Simulation summary

cubic perovskite strontium metasilicate by r2SCAN, at 300 K with vibrations -> r2SCAN volume at room temperature including vibrational effects 9.94 A^3/atom [measured: SrSiO3 (C2/c): volume 14.87 Å³/atom (293 K, diffraction)]